Calculated properties

| compound | space group | case | functional | remark | result | measured |
|---|---|---|---|---|---|---|
| Cu2AgSn | Fm-3m | - | DFT-r2SCAN | - | density of electronic states at εF 0.21 per eV per atom | - |
| HfNiB4 | Pbam | - | DFT-r2SCAN | - | σ_abs/V for a small spherical nanoparticle in water at λ = 400–700 nm 15 μm²/μm³; σ_abs/V for a small spherical nanoparticle in water at λ = 700–1350 nm 6.4 μm²/μm³ | - |
| NaLi₂PaS₄ | P2/m | - | DFT-r2SCAN | - | Bader volume averaged over Na sites 8.5 Å3; Bader volume averaged over Li sites 4.0 Å3; Bader volume averaged over Pa sites 18.6 Å3; Bader volume averaged over S sites 32.1 Å3 | - |
| MgZn3S4 | P3m1 | - | DFT-r2SCAN | - | lowest zone-center optical phonon frequency (negative if imaginary) 53.65 cm⁻¹; lattice thermal conductivity at 300 K, averaged over x, y and z 18.22 W/(m K); in-plane (⊥ c) lattice thermal conductivity at 300 K 20.31 W/(m K); c-axis phonon thermal conductivity κph at T = 300 K 14.05 W/(m K); average lattice thermal conductivity of the isotopically pure crystal at 300 K 19.04 W/(m K) | - |
| α-quartz silica | P3₂21 | P interstitial migration, 1+ charge state | DFT-HSE06 | The lowest form's or the saddle's largest moves, in the smaller cell and then in HSE06, add up to over 0.8 Å, so HSE06's value is less sure | Em along [0 0 1] 1.02 eV | - |
| CaSnS₃ | Pnma | - | r2SCAN shifted to the HSE06 gap | - | calculated absorption onset relative to the band gap 0.48 eV; threshold energy for direct absorption of 10 per micrometer 2.77 eV; absorption coefficient at 589 nm from direct transitions 1.1 per μm; photovoltaic efficiency limit of a 0.5 μm film from direct optical transitions 15.4 % | - |
| Ca₄SnS₅ | I4 | - | DFT-r2SCAN | - | distance to the convex hull 32 meV atom⁻¹; cohesive energy per atom 4.67 eV per atom; crystallographic density Dx 3.09 g cm⁻³; formation energy with SOC -2.031 eV per atom | - |
| LiHo₃Ge₂O₈F₂ | C2/c | - | DFT-r2SCAN | - | mean on-site interatomic force constant (IFC) for Li 43 N/m; mean on-site interatomic force constant (IFC) for Ho 249 N/m; mean on-site interatomic force constant (IFC) for Ge 592 N/m; mean on-site interatomic force constant (IFC) for O 244 N/m; mean on-site interatomic force constant (IFC) for F 96 N/m | - |
| LiCa₂Zn₂P₃ | P6₃/mmc | - | DFT-r2SCAN | - | energy separation between the two highest valence bands 0.00 eV | - |
| RbZnScBr6 | P312 | - | DFT-HSE06 | - | volume per atom 35.3 Å^3/atom | - |
| Ag₂ZnSiTe₄ | I4̄ | - | DFT-HSE06 | - | HSE06 lattice thermal conductivity in the a direction at 300 K from the phonon BTE 1.41 W/(m K); lattice thermal conductivity along the b axis at 300 K from the Boltzmann transport equation with HSE06 1.41 W/(m K); κL,c (300 K, BTE, HSE06) 1.39 W/(m K); MFP below which phonons contribute 50% of κ_lat at 300 K (HSE06, BTE) 76.0 nm; average lattice thermal conductivity without isotope scattering at 300 K from the Boltzmann transport equation using HSE06 1.42 W/(m K); Γ_4ph/Γ_total of heat-carrying modes (300 K, BTE, HSE06) 20.9 % | - |
| rhombohedral tetracesium lead hexabromide | - | - | DFT-HSE06 | - | calculated largest spacing between adjacent energy levels near the Fermi level 4.771 eV; calculated energy gap between occupied and unoccupied states 4.771 eV | optical gap = 3.6 eV (powder, 295 K, diffuse reflectance) |
| Mg₅S₂SeTe₂ | R3m | - | DFT-r2SCAN | - | lowest zone-center optical phonon frequency (negative if imaginary) 29.83 cm⁻¹ | - |
| Ag₃Mg₂SbO₆ | P3₁12 | - | DFT-r2SCAN | - | maximum Pockels coefficient r_max 0.00 pm/V; maximum electro-optic figure of merit n³r 0.02 pm/V; max. EO figure of merit n³r/εr (εr parallel to the field) 0.00 pm/V | - |
| Zr₄CuP | P4/mcc | - | DFT-r2SCAN | - | bulk modulus K 127 GPa | - |
| PdNbO₄ | P2₁/c | spin-unpolarized | DFT-r2SCAN | - | heat of formation -1.78 eV per atom | - |
| aluminum monotelluride (AlTe) | C2/m | - | HISS+SOC | - | calculated band gap 2.28 eV | - |
| BaPtV₂O₈ | P3̄ | - | DFT-r2SCAN | - | electron DOS effective mass 12 m_e; effective DOS Nc (T = 300 K) 1e+21 per cm³; energy separation to the next conduction band 0.06 eV; hole effective mass mh* 5.3 m_e; density-of-states mass md* for holes 12 m_e; valence-band effective DOS at 300 K 1.1e+21 per cm³ | - |
| Sn₂Sb₂Te₅ | P3̄m1 | - | r2SCAN+rVV10 shifted to the HSE06 gap | - | calculated absorption onset relative to the band gap 0.10 eV; threshold energy for direct absorption of 10 per micrometer 0.90 eV; absorption coefficient at 589 nm from direct transitions 120 per μm; photovoltaic efficiency limit of a 0.5 μm film from direct optical transitions 11.6 % | - |
| CaNiRuB₂ | I4̄m2 | - | DFT-r2SCAN | - | Ca 3d partial density of states at the Fermi level per eV per Ca atom 0.099; Ni 3d partial density of states at the Fermi level per eV per Ni atom 0.16; Ru 4d partial density of states at the Fermi level per eV per Ru atom 0.10; B 2p partial density of states at the Fermi level per eV per B atom 0.14 | - |
| hexagonal lanthanum oxide | - | complex formed by N on the O site and a vacancy on the O sublattice | DFT-r2SCAN | N_O–v_O(+7) has rearranged away from the named sites; N_O–v_O(+7) may not be converged; the host may rearrange around N_O(+5); N_O(+5) may not be converged; a level of N_O–v_O may be missing | E_bind for (N_O-V_O)[7+] formed from N_O[5+] + V_O[2+] (positive if bound) -0.85 eV | - |
| MnNi12Si3 | P4/mmm | - | DFT-r2SCAN | - | net spin moment 0.44 Bohr magnetons per atom | - |
| SrCrF₄ (100) | I4/mcm | 2 F termination above SrCr | r2SCAN+U | - | surface relaxation Δz of the outer F atoms (relative to the slab center, outward positive) -0.11 Å | - |
| Ca₂RhPtP₂ | Pmc2₁ | - | DFT-r2SCAN | - | bulk modulus K 100 GPa | - |